At the a hybrid's calculation of manganese's light (HSE06 ΔSCF on r2SCAN+U's structure, scaled to measurement) level, Mg₂HgS₂Br₂ (space group C2/m) shows a Mn²⁺ emission energy of 1.7 eV.

At the a hybrid's calculation of manganese's light (HSE06 ΔSCF on r2SCAN+U's structure, scaled to measurement) level, Mg₃Al₂Si₃O₁₂ garnet shows a Mn²⁺ emission energy of 2.169 eV.